PdCrSnO$_6$ (P4$_2$nm) was studied in r2SCAN, where its minimum Cr–O interatomic distance equals 1.90 Å, its minimum Pd–O interatomic distance equals 1.98 Å and its minimum Sn–O interatomic distance equals 2.03 Å.
tetragonal CdZnTe$_2$(001) [zincblende (100)] on zinc-blende ZnTe(100), fit 2 was studied in r²SCAN+rVV10, where its work of separation equals 1.63 J/m², its minimum distance across the interface equals 2.63 Å and its interface dipole equals -0.02 eV.
alpha-iron disilicide (ε$_{biax}$ = -2.4% in the (001) plane, all other strains zero) was studied in rev-vdW-DF2, where its lowest optical-branch frequency at the BZ center (negative for an imaginary mode) equals 232.6 1/cm.
Ni$_{19}$Ge$_{12}$ (C2) was studied in r2SCAN, where its 44 component of the elastic stiffness tensor in Voigt notation equals 52.8 GPa, its 55 component of the elastic stiffness tensor in Voigt notation equals 56.4 GPa, its 66 component of the elastic stiffness tensor in Voigt notation equals 57.8 GPa, its 15 component of the elastic stiffness tensor in Voigt notation equals -9.1 GPa, its 25 component of the elastic stiffness tensor in Voigt notation equals -1.8 GPa and its 35 component of the elastic stiffness tensor in Voigt notation equals -9.3 GPa.
Within the study of a defect (r²SCAN, against HSE06's band edges, with one trapped carrier's self-interaction removed), substitutional Te on the I site (Te$_\text{I}$) in RbSr$_3$AsI$_4$ (P2$_1$/m) is found to have an energy of formation of the defect with the Fermi energy at the gap centre, in the growth limit that favours it of 0.37 eV.
Within BLYP, P substituting for C (next to 3 Ge and 1 Si) in Ge3SiC (Cm) (1 in 6) (remark: doubtful: it includes the strain energy of another functional's geometry) is found to have a ΔE$_{sub}$ of -1.28 eV.
Experimentally, unstrained AgGaSe2 (I-42d) has a thermal conductivity of 1.1 W/(m K) (single crystal, in the basal plane) and a thermal conductivity of 1 W/(m K) (single crystal, along c). Experimentally, unstrained AgGaSe2 (I-42d) has a thermal conductivity of 1.1 W/(m K) (295 K, earlier value). Within r2SCAN, silver selenogallate (P$\bar{4}$m2) (+0.8% uniaxial deformation along [110]) is found to have a lowest optical-branch frequency at the BZ center (negative for an imaginary mode) of 39.76 1/cm, a direction-averaged lattice contribution to the thermal conductivity at 300 K of 1.579 W/m·K, a lattice thermal conductivity κ$_⊥$ (normal to c) at 300 K of 1.849 W/m·K, a c-axis component of the lattice thermal conductivity tensor at 300 K of 1.039 W/m·K and an average lattice thermal conductivity of the isotopically pure crystal at 300 K of 1.589 W/m·K.
W2Rh9Zn (P4/mmm) was studied in r2SCAN, where its ε$_1$ at 633 nm equals 3.8 and its imaginary part of the dielectric function at 633 nm equals 46.
Within r2SCAN, TlPdTeO$_6$ (P$\bar{3}$1c) is found to have an absorptive part of the interband relative permittivity at 0.5 eV of 5.7, an absorptive part of the interband relative permittivity at 0.75 eV of 11, an absorptive part of the interband relative permittivity at 1 eV of 8.1, an absorptive part of the interband relative permittivity at 1.25 eV of 7.6, an absorptive part of the interband relative permittivity at 1.5 eV of 2.4 and an absorptive part of the interband relative permittivity at 2 eV of 2.9.
TiNbAl$_2$Ge$_2$ (Amm2) was studied in r2SCAN, where its calculated energy band gap equals 0.00 eV.
Within r²SCAN+U, VW3(PO4)6 (P1) is found to have an effective mass of holes in a direction inclined at 8° to [101] of 19 m_0, an effective mass of holes at 6° to the ac-plane normal of 25 m_0 and an effective mass of holes in a direction inclined at 6° to [10$\bar{1}$] of 49 m_0.
Sr$_2$AuSn$_3$ (Fmmm) was studied in r2SCAN, where its absorptive part of the interband relative permittivity at 0.5 eV equals 25, its absorptive part of the interband relative permittivity at 0.75 eV equals 24, its absorptive part of the interband relative permittivity at 1 eV equals 19, its absorptive part of the interband relative permittivity at 1.25 eV equals 15, its absorptive part of the interband relative permittivity at 1.5 eV equals 15 and its absorptive part of the interband relative permittivity at 2 eV equals 24.